Task: estimate the r2SCAN result for LiI (P6₃/mmc).
Answer: B0 21 GPa
As measured, LiI (NaCl structure, Fm-3m) has a bulk modulus of 19.16 GPa (298 K, from single-crystal elastic constants).

Task: estimate the r2SCAN result for Li₇Zn₄GaN₆ (C222).
Answer: B0 121 GPa

Q: What does r2SCAN give for Rb₄(O₂)₃ (Fdd2)?
A: The B0 is 27 GPa.

Task: estimate the r²SCAN+rVV10 result for Ca₃PCl₃ perovskite.
Answer: B0 46 GPa

Task: estimate the r2SCAN result for Pd₄Te (P4̄2₁c).
Answer: B0 140 GPa

Q: What does r²SCAN+U give for Na₂CuFeF₇ (Cc)?
A: The B0 is 58 GPa.

Q: What does r²SCAN+rVV10 give for NaY₂TiO₅Cl (P4/nmm)?
A: The B0 is 99 GPa.

Task: estimate the SCAN result for rhombohedral Bi₂Se₃.
Answer: B0 27 GPa
When Bi2Se3 (R-3m) is measured, the bulk modulus is 53 GPa (rhombohedral tetradymite, 300 K, high-pressure powder XRD).

Q: What does r2SCAN give for NiAs-type CrSe?
A: The B0 is 85 GPa.

Q: What does r2SCAN give for FeRu₃ (Pm3̄m)?
A: The B0 is 255 GPa.

Task: estimate the r2SCAN result for In₄B₂P₃As₃ (P3m1).
Answer: B0 72 GPa

Task: estimate the PET-OMAD-S (machine-learned potential) result for Ge₄SSe₃ (P4/mmm).
Answer: B0 64 GPa

Task: estimate the r2SCAN result for ZrNiSi₃ (Cmmm).
Answer: B0 157 GPa

Q: What does r²SCAN+rVV10 give for Ba₇Bi₄O (C2/m)?
A: The B0 is 23 GPa.

Q: What does r2SCAN give for LaPO4 (I41/a)?
A: The B0 is 148 GPa.
Experiment gives LaPO4 (P21/c) a bulk modulus of 117 GPa (polycrystal).

Task: estimate the r2SCAN result for HfV₆Sn₆ (P6/mmm).
Answer: B0 113 GPa

Task: estimate the r²SCAN+rVV10 result for BaCoP (P4/nmm).
Answer: B0 34 GPa

Task: estimate the r2SCAN result for ScCo₂Sn₂ (Pmmn).
Answer: B0 97 GPa

Q: What does r²SCAN+rVV10 give for RuBr₃ (Pmmn)?
A: The B0 is 19 GPa.
In experiments on it, the bulk modulus is 14 GPa (beta, chain structure with Ru-Ru dimers, 300 K, high-pressure synchrotron powder XRD).

Task: estimate the PBEsol result for CaGeTe₂ (P4/mmm).
Answer: B0 47 GPa

Q: What does r2SCAN give for Sr₃Ga₂O₆ (R3)?
A: The B0 is 85 GPa.

Q: What does r2SCAN give for Na₅Co₂S₄Br (I4mm)?
A: The B0 is 36 GPa.

Task: estimate the r2SCAN result for CaMnIn₄S₈ (R3m).
Answer: B0 67 GPa

Q: What does r2SCAN give for FeNi₆Pt₅ (Immm)?
A: The B0 is 226 GPa.

Q: What does r2SCAN give for Hf4CN (P-3m1)?
A: The B0 is 159 GPa.

Q: What does r2SCAN give for L12 PdCu3 (Pm-3m)?
A: The B0 is 169 GPa.

Task: estimate the r²SCAN+rVV10 result for C₁₂H₁₂FNO₃ (P1̄).
Answer: B0 13 GPa

Q: What does r2SCAN give for ZrSn₂O₆ (P3̄1m)?
A: The B0 is 202 GPa.

Task: estimate the r²SCAN+rVV10 result for LaBiTe (P4/nmm).
Answer: B0 57 GPa

Task: estimate the PBEsol result for InAl₂P₂As (P3m1).
Answer: B0 75 GPa

Q: What does r2SCAN give for antiperovskite Mn3RhN (Pm-3m)?
A: The B0 is 158 GPa.

Q: What does r²SCAN+U give for V₂O₃ (Pna2₁)?
A: The B0 is 189 GPa.
Experiment gives V2O3 (α-Al2O3 type (trigonal), R-3c) a bulk modulus of 170.4 GPa (single crystal, 298 K, adiabatic, Hill average, ultrasonic pulse).